Simulation summary

| Crystal | Symmetry | Case | Method | Volume [Å³/atom] | experiment |
|---|---|---|---|---|---|
| Ni3Co6NbTi2 | R3m | -0.5% equibiaxial strain in (11-20) | PBEsol | 11.2 | - |
| V40C16Cl | P1 | treated as non-magnetic | r²SCAN | 10.6 | - |
| Nb2Ta2C3 | R3m | m/n superlattice, m = 4, n = 4 | HSE06 | 12.2 | - |
| AlB2-type ZrB2 | - | - | optB88-vdW | 10.3 | volume = 10.18 Å³/atom (diffraction) |
| VKOBr3Cl | P1 | - | rVV10 | 25.2 | - |
| ordered Sc0.25Ga0.5In0.25N | Pmm2 | - | HSE06 | 13.1 | - |
| Au2Cu3La3 | Cmcm | - | r²SCAN | 23.3 | - |
| CdCa2PSb | Cmc21 | - | PET-OMAD-S (machine-learned potential) | 25.8 | - |